Computed values

- MgIn₂GeN₄ in Pm, no. 6: GGA-PBEsol lowest optical phonon at the zone centre (negative if imaginary) 82.99 cm⁻¹
- Sr-Rh-Pd-Sn compound SrRhPdSn₂ in P4/nmm, no. 129: r²SCAN volume 22.6 Å³/atom
- Pt/AlGaAs₂(001) interface: r²SCAN with HSE06 band edges (remark: this method failed a lab check: a barrier's change between two contacts on one III–V crystal; this method failed a lab check: a barrier's change between two nitrides or other such compounds on Si or Ge) electron barrier 1.04 eV, hole barrier 0.704 eV
- Na₃Y₃US₈ (sodium yttrium uranium sulfide) in R3̄m, no. 166: r²SCAN distance to the next valence band of its spin 0.04 eV
- RbHgInCl4 in P21/m: r²SCAN+rVV10 calculated least direct gap with spin-orbit coupling 3.20 eV
- RbBa2IrO4 in I4/mmm: r²SCAN sizes of spin moments (with spin-orbit coupling, Ir) 0.80 μB
- Rb₂Ag₂PuSe₄ (rubidium silver plutonium selenide) in C2/m, no. 12: r²SCAN+rVV10 electron effective mass 6.80 m_e
- Rb₂PdI₂Br₄ in I4/mmm, no. 139: HSE06 + spin-orbit coupling undoped Seebeck coefficient with scattering by density of states (600 K) -730 μV/K, undoped Seebeck coefficient with scattering by density of states (900 K) -518 μV/K
- NbO(AsO₄) in Pna2₁, no. 33: r²SCAN electrons per atom (filled shells, Nb 4d) 2.5, band centre from the valence band top (filled shells, Nb 4d) -3.57 eV, electrons per atom (filled shells, As 4s) 0.5, band centre from the valence band top (filled shells, As 4s) -8.59 eV, electrons per atom (filled shells, As 4p) 1.1, band centre from the valence band top (filled shells, As 4p) -4.69 eV
- YBi2MnO6 in P1: r²SCAN+U magnetisation 0.32 T
- Ni-Zn compound NiZn₅ in Amm2, no. 38: r²SCAN bulk modulus 119 GPa
- GaAl₂N₃ (gallium aluminum nitride) in P3̄m1, no. 164: HSE calculated smallest direct gap 5.559 eV [observed: GaAl2N3 (alloy, P63mc): band gap = 4.87 eV (film, optical transmittance and reflectance)]
- ordered In₀.₅Ga₀.₂₅Al₀.₂₅Sb₀.₇₅As₀.₂₅ in P1, no. 1, -1% biaxial strain in the (001) plane: r²SCAN longest distance from Al to its first shell of neighbours 2.674 Å, strain normal to the (001) plane 0.983 %
- YAgAs2 in Pnma: r²SCAN permittivity at 633 nm (ε1) 12, permittivity at 633 nm (ε2) 19
- ordered La₂Sn₀.₅Ge₀.₅Te in P2/m, no. 10: r²SCAN+rVV10 reflectance (450 nm) 36 %, reflectance (550 nm) 35 %, reflectance (633 nm) 33 %, reflectance (650 nm) 33 %
- NdB₆ (neodymium boride) in Pm3̄m, no. 221: GGA-PBEsol volume 9.9 Å³/atom [observed: volume = 10.05 Å³/atom (diffraction)]
- TbS2 in P21/c: HSE (remark: 4f levels left out) calculated band gap 1.05 eV
- Ag2TaV2S6 in P-1: r²SCAN shifted to the HSE06 gap calculated onset above band gap 0.18 eV, onset of direct absorption at 10 per μm 1.42 eV, direct absorption at 589 nm 42 per μm, efficiency of an ideal solar cell 0.5 μm thick by direct absorption 27.4 %
- Cs2In2(Te4O10)(TeO3)2 in P-1: r²SCAN electron density of states mass 5.7 m_e, effective density of conduction states at 300 K 3.4e+20 per cm³, distance to the next conduction band 0.28 eV, hole mass 4.9 m_e, hole density of states mass 5.9 m_e, effective density of valence states at 300 K 3.6e+20 per cm³
- YRuGeH in P4/nmm, no. 129: HSE calculated band gap 0.00 eV
- karrooite (MgTi₂O₅) in Cmcm, no. 63, -0.8% biaxial strain in the (010) plane: PET-OMAD-S (machine-learned potential) volume 11.2 Å³/atom [observed: unstrained MgTi2O5 (Cmcm): volume = 11.37 Å³/atom (diffraction)]
- V₅B₄ (vanadium boride) in I4/mmm, no. 139: r²SCAN magnetic moment 0.00 μB/atom
- NaCr₅Se₈ (sodium chromium selenide) in C2/m, no. 12: r²SCAN + spin-orbit coupling spin magnetisation 0.58 T
- NaBeP in P63/mmc: GGA-PBEsol (remark: without LO-TO splitting) highest zone-center phonon 656 cm-1
- Ag2ScAlTe4 in I-4: r²SCAN and r²SCAN+rVV10 (remark: signs depend on the cell's orientation) electrons' part of the Pockels coefficient (r41) -5.38 pm/V, electrons' part of the Pockels coefficient (r63) -5.36 pm/V, electrons' part of the Pockels coefficient (r13) 0.39 pm/V, electrons' part of the Pockels coefficient (r51) 0.39 pm/V
- La-Mg-Ni compound La₂MgNi₂ in P4/mbm, no. 127: r²SCAN mean Bader charge (La) 1.11 e, mean Bader charge (Mg) 0.72 e, mean Bader charge (Ni) -1.47 e
- CaPaMo₂O₈ (calcium protactinium molybdenum oxide) in I4̄, no. 82: r²SCAN+U shifted to the HSE06 gap refractive index at long wavelengths 2.48, electronic permittivity 6.16, refractive index at 589 nm 3.06, birefringence at long wavelengths 0.046, birefringence at 589 nm 0.101, onset of direct absorption at 1 per μm 1.57 eV
- Cr-Ir-Cu-Ga compound CrIr₄CuGa₂ in P4/mmm, no. 123: r²SCAN shear modulus 104 GPa, Young's modulus 276 GPa, Poisson ratio 0.32, density 15.8 g/cm³, hydrostatic bulk modulus 255 GPa, universal anisotropy index 0.92
- NbNi–Al₂O₃ interface: r²SCAN (remark: a learned potential made the glass; this method failed a lab check: effective work function on HfO₂) effective work function 3.90 eV
- Ce₂NdTb₃N₆ (cerium neodymium terbium nitride) in C2/m, no. 12: HSE (remark: 4f moments left out) sizes of the largest moments within atomic spheres (Ce) 0.78 μB
- La₆Sb₅As in C2/m, no. 12: r²SCAN+rVV10 states at Fermi level with spin-orbit coupling 0.09 per eV per atom
- Cu₃GaAl₂Se₆ (copper gallium aluminum selenide) in C2, no. 5, cobalt incorporated on the aluminum sublattice (site 1 of 3), 1 in 8: vdW-DF-C09 (remark: doubtful: the moment doesn't fit the electron count, so bands are partly filled on this k-mesh) net spin moment of the cell 2.282 μB, largest spin moment on one atom 2.003 μB